Calculated properties

According to PBEsol+DMFT, Cr7Sn (I4/mmm, No. 139) has a Sommerfeld coefficient γ of 31.720 mJ/(mol K²).
According to PET-OMAD-S (machine-learned potential), TiRu2Ge (P4/mmm, No. 123) has a lowest zone-center optical phonon frequency (negative if imaginary) of 151.3 cm⁻¹, a mean linear thermal expansivity at 300 K of 8.387 ×10⁻⁶ K⁻¹, a CTE perpendicular to c at 300 K of 7.437 ×10⁻⁶ K⁻¹, a c-axis coefficient of thermal expansion (CTE) at 300 K of 10.29 ×10⁻⁶ K⁻¹, a thermodynamic Grüneisen parameter γ_th at 300 K of 1.991 and a heat capacity C_p at 300 K of 93.24 J/(mol K).
At the r²SCAN+rVV10 level, TlF (Pbcm, No. 57) shows an isochoric heat capacity C_V at T = 50 K of 24.4 J/(mol K), an isochoric heat capacity C_V at T = 100 K of 37.8 J/(mol K), an isochoric heat capacity C_V at T = 200 K of 46.0 J/(mol K), an isochoric heat capacity C_V at T = 298 K of 48.0 J/(mol K), an isochoric heat capacity C_V at T = 600 K of 49.4 J/(mol K) and an isochoric heat capacity C_V at T = 1000 K of 49.8 J/(mol K). Experimentally, it has a heat capacity of 53.4 J/(mol K).
According to r2SCAN meta-GGA, Co2Al9 (P21/c) has an energy above hull (E_hull) of 0.0 meV per atom, an energy of cohesion of 4.08 eV per atom, a Fermi-level density of states of 0.23 per eV per atom, an unenhanced Sommerfeld coefficient γ of 5.9 mJ/(mol K²) and a mass density of 3.71 g/cm^3. Experiment gives it a cohesive energy of 3.88 eV per atom (monoclinic, derived from measured formation enthalpy and elemental cohesive energies) and a density of 3.67 g/cm³ (monoclinic).
According to r²SCAN, quasi-harmonic to first order, at constant pressure, with the electrons' part, if any, Hf3SnO8 (P2, No. 3) has a C_p(300 K) from r2SCAN of 229 J/(mol K).
At the r2SCAN meta-GGA level, La4P3O4 (Amm2) shows an energy above hull (E_hull) of 0.0 meV per atom, an energy of cohesion of 6.15 eV per atom, a Fermi-level density of states of 0.07 per eV per atom, an unenhanced Sommerfeld coefficient γ of 1.8 mJ/(mol K²) and a mass density of 5.22 g/cm^3.
According to r2SCAN meta-GGA, SrIrIn (Pnma, No. 62) has an energy above hull (E_hull) of 51 meV per atom, an energy of cohesion of 4.22 eV per atom, a Fermi-level density of states of 0.42 per eV per atom, an unenhanced Sommerfeld coefficient γ of 2.94 mJ/(mol K²), a mass density of 9.18 g/cm^3 and a ΔE_f with SOC of -0.424 eV per atom.
At the r2SCAN meta-GGA level, Ba2SrGa2 (P-3m1) shows an energy above hull (E_hull) of 89 meV per atom, an energy of cohesion of 2.63 eV per atom, a Fermi-level density of states of 0.27 per eV per atom, an unenhanced Sommerfeld coefficient γ of 3.15 mJ/(mol K²) and a mass density of 4.33 g/cm^3.
At the r2SCAN meta-GGA level, L10 NiCu shows an isochoric heat capacity C_V at T = 50 K of 8.8 J/(mol K), an isochoric heat capacity C_V at T = 100 K of 27.6 J/(mol K), an isochoric heat capacity C_V at T = 200 K of 42.2 J/(mol K), an isochoric heat capacity C_V at T = 298 K of 46.2 J/(mol K), an isochoric heat capacity C_V at T = 600 K of 49.0 J/(mol K) and an isochoric heat capacity C_V at T = 1000 K of 49.6 J/(mol K). When Cu0.5Ni0.5 (alloy, Fm-3m) is measured, the heat capacity is 24 J/(mol K) (nominal 50/50 alloy).
At the r2SCAN meta-GGA level, In2GaSn (Fm-3m, No. 225) shows an energy above hull (E_hull) of 137 meV per atom, an energy of cohesion of 2.59 eV per atom, a Fermi-level density of states of 0.43 per eV per atom, an unenhanced Sommerfeld coefficient γ of 4.08 mJ/(mol K²), a mass density of 6.94 g/cm^3 and a ΔE_f with SOC of 0.138 eV per atom.
At the r2SCAN meta-GGA level, CuPSe (Pnma, No. 62) shows a vibrational entropy at 50 K of 10.2 J/(mol K), a vibrational entropy at 100 K of 31.5 J/(mol K), a vibrational entropy at 200 K of 68.4 J/(mol K), a vibrational entropy at 298 K of 94.5 J/(mol K), a vibrational entropy at 600 K of 144.3 J/(mol K) and a vibrational entropy at 1000 K of 182.1 J/(mol K).
At the r2SCAN meta-GGA level, NaRhBi (P4/nmm, No. 129) shows an energy above hull (E_hull) of 25 meV per atom, an energy of cohesion of 3.22 eV per atom, a Fermi-level density of states of 0.75 per eV per atom, an unenhanced Sommerfeld coefficient γ of 5.28 mJ/(mol K²), a mass density of 8.01 g/cm^3 and a ΔE_f with SOC of -0.255 eV per atom.
According to r2SCAN meta-GGA, NiCuAuIn (F-43m, No. 216) has an energy above hull (E_hull) of 71 meV per atom, an energy of cohesion of 3.67 eV per atom, a Fermi-level density of states of 0.39 per eV per atom, an unenhanced Sommerfeld coefficient γ of 3.68 mJ/(mol K²), a mass density of 12.2 g/cm^3 and a ΔE_f with SOC of -0.084 eV per atom.
At the r2SCAN meta-GGA level, YbU4N5 (R-3m, No. 166) shows an energy above hull (E_hull) of 10 meV per atom, an energy of cohesion of 6.35 eV per atom, a Fermi-level density of states of 0.88 per eV per atom, an unenhanced Sommerfeld coefficient γ of 20.8 mJ/(mol K²), a mass density of 13.55 g/cm^3 and a ΔE_f with SOC of -1.607 eV per atom.
At the PBEsol+DMFT level, FeCo2Al8 (Immm, No. 71) (remark: not the ground state) shows a Sommerfeld coefficient γ of 15.73 mJ/(mol K²).
At the r2SCAN meta-GGA level, Pr2AuP2O (C2/m, No. 12) (remark: 4f levels left out) shows an energy above hull (E_hull) of 0.0 meV per atom, a Fermi-level density of states of 0.07 per eV per atom, an unenhanced Sommerfeld coefficient γ of 0.96 mJ/(mol K²), a mass density of 7.47 g/cm^3 and a ΔE_f with SOC of -1.839 eV per atom.
At the r2SCAN meta-GGA level, SrYPdSe3 (Cmcm, No. 63) shows an energy above hull (E_hull) of 92 meV per atom, an energy of cohesion of 4.63 eV per atom, a Fermi-level density of states of 0.64 per eV per atom, an unenhanced Sommerfeld coefficient γ of 9.06 mJ/(mol K²) and a mass density of 5.81 g/cm^3.
At the r²SCAN+U level, In3CrF6 (R-3, No. 148) shows an isochoric heat capacity C_V at T = 50 K of 86 J/(mol K), an isochoric heat capacity C_V at T = 100 K of 143 J/(mol K), an isochoric heat capacity C_V at T = 200 K of 201 J/(mol K), an isochoric heat capacity C_V at T = 298 K of 223 J/(mol K), an isochoric heat capacity C_V at T = 600 K of 242 J/(mol K) and an isochoric heat capacity C_V at T = 1000 K of 247 J/(mol K).
At the DFT (PBEsol) level, beta-NiAl shows a mean linear thermal expansivity at 300 K of 11.72 ×10⁻⁶ K⁻¹, a thermodynamic Grüneisen parameter γ_th at 300 K of 1.919, a heat capacity C_p at 300 K of 45.88 J/(mol K) and a standard entropy at 298.15 K of 51.30 J/(mol K). Experimentally, it has a linear thermal expansion coefficient of 15 10⁻⁶/K, a heat capacity of 45.9 J/(mol K) (300 K) and a standard entropy of 54.1 J/(mol K) (cubic, 298 K).
At the r2SCAN meta-GGA level, Ru4RhGa5 (P4/mmm) shows an energy above hull (E_hull) of 8 meV per atom, an energy of cohesion of 4.90 eV per atom, a Fermi-level density of states of 0.70 per eV per atom, an unenhanced Sommerfeld coefficient γ of 16.5 mJ/(mol K²) and a mass density of 10.55 g/cm^3.
According to PBEsol+DMFT, MgNi5P2 (Immm) has a Sommerfeld coefficient γ of 15.520 mJ/(mol K²).
According to r2SCAN meta-GGA, Ni17S18 (R-3m) has an energy above hull (E_hull) of 22 meV per atom, an energy of cohesion of 4.24 eV per atom, a Fermi-level density of states of 0.35 per eV per atom, an unenhanced Sommerfeld coefficient γ of 28.7 mJ/(mol K²) and a mass density of 5.27 g/cm^3.
At the r²SCAN+rVV10 level, Rb2AgTaS4 (Fddd, No. 70) shows a vibrational entropy at 50 K of 67.2 J/(mol K), a vibrational entropy at 100 K of 143.2 J/(mol K), a vibrational entropy at 200 K of 249.6 J/(mol K), a vibrational entropy at 298 K of 320.8 J/(mol K), a vibrational entropy at 600 K of 454.4 J/(mol K) and a vibrational entropy at 1000 K of 555.2 J/(mol K).
According to PBEsol+DMFT, Pd2CoNiSb8 (P-1, No. 2) has a Sommerfeld coefficient γ of 13.55 mJ/(mol K²).